Computed values

alluaudite-type NaCdIn<sub>2</sub>P<sub>3</sub>O<sub>12</sub> | r²SCAN | indium electric field gradient (V<sub>zz</sub>): 5.46 ×10²¹ V/m² | EFG asymmetry (In): 0.20 | unsigned quadrupole coupling constant (QCC) of In: 102 MHz | max. NQR freq. (In): 16.9 MHz
m-HfO<sub>2</sub>, Sr–Ti defect pair (Sr<sub>Hf</sub>–Ti<sub>Hf</sub>) | HSE | binding energy (> 0 is attractive) for E<sub>F</sub> at midgap: 0.49 eV | binding energy (> 0 is attractive) for E<sub>F</sub> at the CBM: -0.58 eV
yttrium ruthenium phosphide (YRu<sub>2</sub>P<sub>2</sub>) (#139) | r²SCAN | Δ<sub>SC</sub>: 0.059 meV | London penetration depth λ<sub>L</sub>: 54 nm | coherence length: 1400 nm | renormalized Sommerfeld coefficient γ<sub>0</sub>(1 + λ<sub>ep</sub>): 6.3 mJ/(K² mol of formula units) | N(E<sub>F</sub>) for both spins: 0.38 per eV per atom | ħω_p: 4.3 eV
Ir<sub>3</sub>Te<sub>2</sub>Se<sub>4</sub> (#12) | r²SCAN | maximum ρλ over the transport axes: 107 ×10⁻¹⁶ Ω m²
Rh-Pd-Pt compound RhPd<sub>2</sub>Pt (#123) | r²SCAN | maximum ρλ over the transport axes: 5.85 ×10⁻¹⁶ Ω m² | current spin polarisation P: -6 %
strontium tin arsenide (Sr<sub>3</sub>SnAs<sub>4</sub>) (#62), Sr-site vacancy, position 8d, fractional coordinates 0.05, 0.55, 0.31, growth limit with the lowest E<sub>form</sub> for this defect | r²SCAN+rVV10 with HSE06 band edges (remark: further charges may be stable) | E<sub>form</sub> (E<sub>F</sub> at midgap): 0.95 eV
GdAt<sub>2</sub>Br (#12) | HSE | theoretical direct band gap: 3.16 eV | theoretical band gap with SOC: 2.49 eV
Mg-Ni-Sc compound MgNi<sub>3</sub>Sc<sub>4</sub> (#229) | r²SCAN | atomic volume: 17.0 Å^3/atom
Sr3SnSeS3 (R3m), (11-20) surface | r²SCAN | surface energy σ: 0.49 J/m2
Ni2IrSn (P4/mmm) | r²SCAN | nickel electric field gradient (V<sub>zz</sub>): 2.57 ×10²¹ V/m² | EFG asymmetry (Ni): 0.50 | unsigned quadrupole coupling constant (QCC) of Ni: 10.1 MHz | max. NQR freq. (Ni): 5.23 MHz | tin electric field gradient (V<sub>zz</sub>): 7.95 ×10²¹ V/m² | EFG asymmetry (Sn): 0.00
In2AlPAs2 (P3m1), Si substituting for As (site 3 of 4), 1 in 16 | HSE | theoretical highest occupied to lowest unoccupied eigenvalue gap: 0.000 eV
Ca<sub>2</sub>Ge<sub>3</sub>O<sub>8</sub> (#12), O-site vacancy, Wyckoff 8j, x = 0.1, y = 0.22, z = 0.89 | HSE (remark: further charges may be stable) | (2+/0) thermodynamic transition level above the valence band edge: 2.93 eV | (2+/0) thermodynamic transition level below the conduction band edge: 2.13 eV
tantalum carbide (100)/AlGaN<sub>2</sub> (010) [wurtzite (10-10)] junction | r²SCAN+rVV10 | shortest nearest-neighbour distance across the interface: 2.15 Å | interface dipole: -0.82 eV
tantalum silicide (TaSi) (#62) | GGA-PBEsol | lowest optical phonon frequency at Γ (imaginary shown as negative): 99.55 cm^-1
titanium copper gallium germanide (TiCuGaGe) (#129) | r²SCAN | unscreened Drude plasma energy: 4.83 eV | minimum unscreened ħω_p over polarizations: 4.41 eV | lowest plasmon energy: 16.57 eV | solar absorptivity of the opaque material: 42 % | daylight transmittance of a 10 nm film: 22 % | width of the hyperbolic region: 0.00 eV
MgBa<sub>2</sub>Ge<sub>2</sub>O<sub>7</sub> (#113), mobile holes (h⁺) | r²SCAN + SOC (remark: The holes are so heavy that they may hop rather than move in bands, which the calculation assumes) | Seebeck coefficient S at T = 900 K and doping concentration 1e+18 cm⁻³: 879 μV K⁻¹ | Seebeck coefficient S at T = 900 K and doping concentration 1e+19 cm⁻³: 681 μV K⁻¹ | Seebeck coefficient S at T = 900 K and doping concentration 1e+20 cm⁻³: 482 μV K⁻¹ | Seebeck coefficient S at T = 900 K and doping concentration 1e+21 cm⁻³: 284 μV K⁻¹
BeSi<sub>2</sub>O<sub>5</sub> (#59) | HSE | HSE06 Young's modulus: 339 GPa | shear modulus (HSE06): 137 GPa | bulk modulus calculated with the HSE06 hybrid functional: 215 GPa | ratio of Young's modulus to density: 89.9 GPa cm³/g
Au-Al compound Au<sub>3</sub>Al (#59) | r²SCAN | L* value: 79 | a* value: 13 | CIELAB b*: 2 | CIELAB chroma C*: 13
Ti-Pd compound TiPd<sub>5</sub> (#65) | r²SCAN | maximum ρλ over the transport axes: 17.2 ×10⁻¹⁶ Ω m²
CaMoN3 (C2/m), holes | HSE06 + SOC | Seebeck coefficient S at T = 600 K and doping concentration 1e+18 cm⁻³: 816 μV K⁻¹ | Seebeck coefficient S at T = 600 K and doping concentration 1e+19 cm⁻³: 618 μV K⁻¹ | Seebeck coefficient S at T = 600 K and doping concentration 1e+20 cm⁻³: 419 μV K⁻¹ | Seebeck coefficient S at T = 600 K and doping concentration 1e+21 cm⁻³: 216 μV K⁻¹
Ba<sub>3</sub>SnO (110)/rhombohedral molybdenum disulfide (0001) junction | r²SCAN+rVV10 | shortest nearest-neighbour distance across the interface: 3.05 Å | interface dipole: -2.94 eV
amorphous Y<sub>17</sub>Si<sub>13.9</sub>Al<sub>5.4</sub>Ti<sub>2.3</sub>O<sub>51.5</sub>N<sub>9.8</sub> | r²SCAN (remark: a learned potential made the glass) | theoretical gap with tail states: 3.024 eV
cadmium magnesium zinc oxide (CdMgZn<sub>3</sub>O<sub>5</sub>) (#1), +1.2% [010] uniaxial strain | r²SCAN | atomic volume: 12.7 Å^3/atom
YInO3 (Pnma) | r²SCAN+rVV10 | atomic volume: 12.8 Å^3/atom [expt.: YInO3 (P63cm): volume 13.86 Å³/atom (diffraction)]